First-principles data

Cd2 Hg1 S6 Zn3 in P3m1, #156, -2% biaxial strain in the (10-10) plane by LDA -> calculated band gap E<sub>g</sub> 0.61 eV
Hg4 Mg2 S5 Se1 in Cm, #8 by ωB97X -> calculated band gap E<sub>g</sub> 6.03 eV
alpha-HgS, at 0.5 GPa by rev-vdW-DF2 -> calculated band gap E<sub>g</sub> 1.07 eV [experiment: HgS (P3221) at ambient pressure: band gap = 2.0 eV]
C<sub>8</sub>H<sub>12</sub>N<sub>6</sub>O<sub>4</sub> in P2<sub>1</sub>/c, #14 by HSE06 -> calculated band gap E<sub>g</sub> 6.47 eV
Cl2 O2 Se1 in Fdd2, #43 by HSE06+D3 (remark: doubtful: it relaxed to a cell whose proportions differ from the given one's by over 8%) -> calculated band gap E<sub>g</sub> 4.30 eV
Cs3Sm2TbSe6 in C2/m by r2SCAN+rVV10 (remark: 4f levels left out) -> calculated band gap E<sub>g</sub> 2.07 eV
Ag1 As1 S4 Sn1 in Imma, #74 by HISS+SOC -> calculated band gap E<sub>g</sub> 1.21 eV
Au4 Nb1 in I4/m, #87, -0.8% uniaxial strain along [001] by r²SCAN -> calculated band gap E<sub>g</sub> 0.00 eV
wolframite-type ScTaO<sub>4</sub> (110) surface in P2/c, #13, 11.0 Å film by PBEsol -> calculated band gap E<sub>g</sub> 3.38 eV
As1 B2 P1 in I-42d, #122, -4.5% uniaxial strain along [110] by HISS -> calculated band gap E<sub>g</sub> 1.74 eV
TiHfSb in I4/mmm by HSE03 -> calculated band gap E<sub>g</sub> 0.00 eV
Bi2 Sb1 Te1 in R-3m, #166 by r²SCAN -> calculated band gap E<sub>g</sub> 0.00 eV